| Compound | Symmetry | System | lab value | Theory | Remark | Result |
|---|---|---|---|---|---|---|
| cubic Mn₆NiGaN₂ | #225 | - | - | r²SCAN | - | Mn 3d partial density of states at the Fermi level per eV per Mn atom 0.33; Ni 3d partial density of states at the Fermi level per eV per Ni atom 0.23; Ga 4s partial density of states at the Fermi level per eV per Ga atom 0.070; Ga 4p partial density of states at the Fermi level per eV per Ga atom 0.074; N 2p partial density of states at the Fermi level per eV per N atom 0.10 |
| monoclinic Mg₂HfTiN₄ | #10 | - | - | HSE06 | - | formation energy from the elements -1.5 eV/atom |
| Sc3Bi2Te | P-3m1 | - | - | HSE06 | - | average volume per atom 26 Å^3/atom |
| SrCa2Zn8Ga | R-3m | - | - | HSE06 | - | formation energy from the elements -0.3 eV/atom |
| orthorhombic Li₃Cu₃Ta₂S₈ | #23 | - | - | r²SCAN with spin–orbit coupling | - | spin-orbit-induced spin splitting in the valence band 0.00 meV; conduction-band spin splitting 11 meV |
| tetragonal Pt₃Al | #140 | Pd atom occupying an Al lattice site, doped with 25% palladium | - | HSE12s | - | D(E) averaged from about 0.4 eV below to about 0.4 eV above EF 0.628 states/eV per atom |
| orthorhombic LaMg₆In₆ | #71 | - | - | r²SCAN | - | plasma frequency ωp 4.45 eV; rms band velocity at the Fermi level 7.56 ×10⁵ m/s; figure of merit ρ0λ 20.0 ×10⁻¹⁶ Ω m²; minimum plasma frequency 3.92 eV; Drude plasma energy (maximum over directions) 4.90 eV; electrical resistivity times electron mean free path (ρ·λ) for transport along the best axis 17.1 ×10⁻¹⁶ Ω m² |
| Ba3SiO5 | P-43m | - | Ba3SiO5 (I4/mcm): volume 16.62 Å³/atom (diffraction) | PBEsol | - | average volume per atom 18 Å^3/atom |
| Ba3GaO | Pm-3m | - | - | TM | - | average volume per atom 31 Å^3/atom |
| cubic Hf₄BP₃ | #221 | - | - | HSE12s | - | D(E) averaged from about 0.2 eV below to about 0.2 eV above EF 0.266 states/eV per atom |
| LaZnFeSnO6 | Pc | - | - | r²SCAN+U and HSE06 | signs depend on the cell's orientation | piezoelectric matrix element e31 (stress-charge form) 0.06 C/m2; piezoelectric matrix element e32 (stress-charge form) 0.26 C/m2; piezoelectric matrix element e33 (stress-charge form) 0.20 C/m2; piezoelectric matrix element e35 (stress-charge form) -0.03 C/m2 |
| tetragonal HfMoAl₆ | #123 | - | - | r²SCAN | - | magnetization M 0.0 μB per atom |